Formula; Space group; System; Method; Result; experiment
Zr2TiAl; Fm-3m; -; DFT-r2SCAN; "unit cell dimension a 6.855 Å; crystallographic density Dx 5.306 g/cm^3; mean nearest-neighbor separation 2.968 Å; shortest nearest-neighbor distance 2.968 Å"; a = 6.842 Å
TiAuAl; P-6m2; -; DFT-r2SCAN; "unit cell dimension a 4.369 Å; c-axis lattice parameter 2.994 Å; crystallographic density Dx 9.120 g/cm^3; mean nearest-neighbor separation 2.659 Å; shortest nearest-neighbor distance 2.523 Å"; -
wolframite InNbO4; -; -; DFT-r2SCAN; "unit cell dimension a 4.856 Å; b-axis lattice constant 5.799 Å; c-axis lattice parameter 5.155 Å; crystallographic angle β 91.01 °"; a = 4.836, b = 5.771, c = 5.144 Å (powder X-ray diffraction, on the paper's own axes)
Ag2CdSnS2Se2; Fmm2; Zn substituting for Ag, 12.5% Zn; DFT-r2SCAN; "unit cell dimension a 8.249 Å; b-axis lattice constant 8.468 Å; c-axis lattice parameter 11.97 Å; ⟨dNN⟩ (dopant site, 4-fold coordination) 2.426 Å; change in average atomic volume -0.399 %"; -
TlSe-type In0.5Ga0.5Te; I4/mcm; Se_Ga, 1 out of 8; DFT-r2SCAN; "unit cell dimension a 8.506 Å; c-axis lattice parameter 6.854 Å; ⟨dNN⟩ (dopant site, 4-fold coordination) 2.834 Å; change in average atomic volume 0.078 %"; -
Ir2Ni; P-3m1; under biaxial strain of +1.5% in the (11-20) plane; DFT-r2SCAN; "unit cell dimension a 2.705 Å; c-axis lattice parameter 6.429 Å; crystallographic density Dx 18.28 g/cm^3; mean nearest-neighbor separation 2.595 Å; shortest bond length from Ir to its first coordination sphere 2.595 Å; longest Ir–neighbour distance in the first coordination sphere 2.750 Å"; -
Cd2Hg2ZnSe5; I-4m2; +1% uniaxial strain along [001]; DFT-HSE06; "unit cell dimension a 4.262 Å; c-axis lattice parameter 30.85 Å; crystallographic density Dx 6.438 g/cm^3; mean nearest-neighbor separation 2.615 Å; shortest bond length from Zn to its first coordination sphere 2.510 Å; longest Zn–neighbour distance in the first coordination sphere 2.510 Å"; -
Fe2VSn; Fm-3m; -; r2SCAN0; unit cell dimension a 6.249 Å; a = 5.959 Å (diffraction)
V4CdO10; C2/m; -; PBE+U; "unit cell dimension a 20.99 Å; b-axis lattice constant 3.707 Å; c-axis lattice parameter 10.07 Å; β (conventional cell) 95.60 °"; -
B8 AlP; -; Co_Al, 1 out of 18; DFT-r2SCAN; "unit cell dimension a 3.585 Å; c-axis lattice parameter 5.642 Å; ⟨dNN⟩ (dopant site, 6-fold coordination) 2.430 Å; change in average atomic volume -1.461 %"; -
Fe3Pt2PdNi2; Pmmm; -; DFT-PBEsol; "unit cell dimension a 3.655 Å; b-axis lattice constant 3.722 Å; c-axis lattice parameter 7.408 Å; crystallographic density Dx 12.88 g/cm^3; mean nearest-neighbor separation 2.567 Å"; -
CePO4; P21/c; -; HSEsol; "unit cell dimension a 6.410 Å; b-axis lattice constant 6.985 Å; c-axis lattice parameter 8.135 Å; crystallographic angle β 126.13 °"; b = 7.016 Å (diffraction, on the paper's own axes)